| Element | First ionization energy (eV) |
|---|---|
| lutetium | 5.43 |
| sodium | 5.14 |
| yttrium | 6.22 |
| ruthenium | 7.36 |
| niobium | 6.76 |
| francium | 4.07 |